Simulation summary

* potassium thallium cobalt chloride KTlCoCl4 (P21/m): r2SCAN+U+rVV10 volume 27.7 Å³ per atom
* MgSiO3 orthopyroxene: DFT-PBEsol volume 10.5 Å³ per atom [measured: volume = 10.41 Å³/atom (diffraction)]
* InGeAsS (P3m1): r2SCAN+rVV10 volume 25.2 Å³ per atom
* BaPd3Sn (Imma): DFT-r2SCAN volume 24.1 Å³ per atom
* Mg4GeSe3S2 (Cm): WC volume 20.1 Å³ per atom
* Pt-Ag-Au compound Pt8AgAu (P2/m): EAM (force field) volume 15.3 Å³ per atom
* cesium tantalum fluoride Cs2TaF7 (P1): DFT-r2SCAN volume 19.4 Å³ per atom
* potassium palladium uranium oxide K2PdU3O12 (R-3m): DFT-r2SCAN volume 17.7 Å³ per atom